First-principles data

NaAg5F8 [C2] by r2SCAN shifted to the HSE06 gap -> refractive index in the long-wavelength limit 2.35, high-frequency dielectric constant 5.53, 589 nm refractive index 2.40, static electronic birefringence 0.790, optical anisotropy Δn (589 nm) 2.182, direct optical absorption onset E$_{onset}$ at 1 μm⁻¹ 1.69 eV
K$_{7}$SrY$_{2}$B$_{15}$O$_{30}$ [R32] by r2SCAN+SOC -> spin splitting of the valence band 0.00 meV, conduction band spin-splitting energy 0.00 meV
I-42m Cu2ZnGeS4(001) on Fm-3m Cs2TeBr6(100) by r2SCAN+rVV10 with HSE06 band edges -> valence band lineup (Cu$_{2}$ZnGeS$_{4}$ measured from Cs$_{2}$TeBr$_{6}$) 0.850 eV, conduction band lineup (Cu$_{2}$ZnGeS$_{4}$ measured from Cs$_{2}$TeBr$_{6}$) 0.0741 eV
Sr$_{2}$GdCu$_{2}$GaO$_{7}$ [Ima2] by r2SCAN+U -> zz component of the Ga electric-field-gradient tensor in its principal axis system -9.24 ×10²¹ V/m², electric field gradient asymmetry η at the gallium nucleus 0.17, Ga NQCC (absolute value) 38.2 MHz, highest nuclear quadrupole resonance frequency of gallium 19.2 MHz
ErYO2(SeO4) [I41/a] by r2SCAN+rVV10 -> mean atomic volume 12.3 Å^3/atom
PtCdAg$_{2}$ [P$\bar{6}$m2] by DFT-LDA -> electronic density of states near the Fermi level (within about 0.2 eV) 0.359 states/eV per atom, average Fermi velocity 8.835 10⁵ m/s
HgZn$_{8}$(OH)Se$_{8}$Cl [P2$_{1}$/m] by HSE06+D3 -> mean atomic volume 21.1 Å^3/atom
CsNa$_{2}$PSe$_{4}$ [I$\bar{4}$2m] by r2SCAN+rVV10 -> electron effective mass 0.74 m_e
Sr$_{2}$Sc$_{2}$Bi$_{2}$S [I4/mmm] by r2SCAN+rVV10 -> magnetic moment at the Sr site 0.04 Bohr magnetons, magnetic moment at the Sc site 0.30 Bohr magnetons
Y$_{3}$Si$_{2}$ [P4/mbm] by optB86b-vdW -> mean atomic volume 23.4 Å^3/atom
Ca$_{3}$SnNb$_{2}$O$_{9}$ [P$\bar{3}$m1] by optB86b-vdW -> electronic density of states near the Fermi level (within about 0.4 eV) 0.268 states/eV per atom
Na8GeAs4 [Fd-3m], C on As's site, in the growth that favours it most by r2SCAN with HSE06 band edges (remark: further charges may be stable) -> defect formation energy ΔH$_{D}$,q (q = +3, E$_{F}$ = E$_{V}$) 3.46 eV, defect formation energy ΔH$_{D}$,q (q = +2, E$_{F}$ = E$_{V}$) 3.10 eV, defect formation energy ΔH$_{D}$,q (q = +1, E$_{F}$ = E$_{V}$) 3.57 eV, defect formation energy ΔH$_{D}$,q (q = 0, E$_{F}$ = E$_{V}$) 3.90 eV, defect formation energy ΔH$_{D}$,q (q = -1, E$_{F}$ = E$_{V}$) 5.03 eV
C$_{12}$H$_{8}$O$_{4}$ [P$\bar{1}$] by r2SCAN+rVV10 -> energy separation between the two highest valence bands 0.68 eV
VPo$_{2}$ [C2/m] by r²SCAN -> magnetisation μ_0M computed with the r²SCAN functional 0.00 T
CO$_{2}$ [Pbcn], under 6 GPa by r2SCAN+D4 -> mean atomic volume 10.8 Å^3/atom; vs experiment: CO2 (Pa-3) at ambient pressure: volume = 14.82 Å³/atom (150 K, diffraction)
Li2MgSiS4 [I-4], -2% biaxial strain in the (001) plane by GGA-PBEsol -> theoretical energy band gap 3.40 eV
CuC$_{3}$H$_{6}$S$_{3}$I [P$\bar{1}$] by r2SCAN+rVV10 -> stiffness coefficient c$_{11}$ 25.6 GPa, stiffness coefficient c$_{12}$ 9.0 GPa, stiffness coefficient c$_{13}$ 8.2 GPa, stiffness coefficient c$_{22}$ 24.2 GPa, stiffness coefficient c$_{23}$ 8.0 GPa, stiffness coefficient c$_{33}$ 31.0 GPa
non-crystalline Si$_{0.8}$Al$_{0.14}$Ti$_{0.06}$O$_{x}$N$_{y}$ (N/(N+O) = 0.3) by r²SCAN (remark: a learned potential made the glass) -> formation energy per atom (ΔE$_{f}$) -2.304 eV/atom
WCo$_{3}$ [Pmmn] by r²SCAN -> log-log slope of magnetic moment versus volume 2.99, inverse volume compressibility 235 GPa
Hf2Co2Ir [P4/mbm] by r²SCAN -> Co spin moment magnitude (with SOC) 0.92 Bohr magnetons
AlN, migration of the S interstitial, wurtzite, neutral charge state by RPA+ on r2SCAN's orbitals (remark: this method missed its lab check) -> three-dimensional diffusion barrier 1.38 eV
AgPSnS$_{4}$ [Imma] by r²SCAN -> density ρ 4.312 g/cm³, average nearest-neighbor distance ⟨d$_{NN}$⟩ 2.493 Å, unit cell dimension a 7.421 Å, lattice parameter b 7.637 Å, c-axis length 10.48 Å, ⟨d$_{NN}$⟩ (P site, 6-fold coordination) 2.520 Å
W$_{3}$MoSe$_{4}$S$_{4}$ [P$\bar{6}$m2] by r2SCAN+rVV10 -> K/G 1.40, longitudinal acoustic velocity 3.73 km s⁻¹, transverse wave speed c$_{T}$ 2.26 km s⁻¹, mean sound velocity v$_{m}$ 2.50 km s⁻¹, Debye temperature 277 K, minimum lattice contribution to the thermal conductivity 0.64 W/m·K
L21 MnFe$_{2}$Ga by GGA-PBEsol (remark: not the ground state) -> magnetization M 0.51 μ_B/atom